Simulation summary

Formula & Space group & System & Method & E_f [eV atom⁻¹] & measured \\
\hline
NiGa & P213 & - & GGA-PBE & -0.4 & NiGa (Pm-3m): formation enthalpy = -89.81 kJ/mol, or -0.4654 eV/atom (powder, 298 K, direct synthesis calorimetry) \\
HfTi3C4 & Pm-3m & - & GGA-PBEsol & -0.9 & - \\
plumbous iodide (PbI2) & P-62m & - & r²SCAN+rVV10 & -0.6 & PbI2 (P-3m1): formation enthalpy = -175.5 kJ/mol (standard enthalpy quoted from a thermochemical table) \\
AgAuCl4 & I4/mcm & - & r²SCAN+rVV10 & -0.6 & - \\
NaMgSb & P4/nmm & - & r²SCAN+rVV10 & -0.6 & - \\
Mg2PdIn2 & I4/mmm & - & r²SCAN+rVV10 & -0.3 & - \\
GeTe & P-6m2 & - & GGA-PBE & 0.1 & GeTe (R3m): formation enthalpy = -7.8 kcal/mol (298 K) \\
Na2Mn(SO4)F2 & C2/m & - & r²SCAN & -2.2 & - \\
Ti3SnV2S4 & P-6m2 & no spin & GGA-PBE & -1.0 & - \\
WNbCSi & P3m1 & - & WC & -0.2 & - \\
BeSi2CN2 & Cm & - & r²SCAN & -0.9 & - \\
LiGa2F7 & C222 & - & r²SCAN & -2.9 & - \\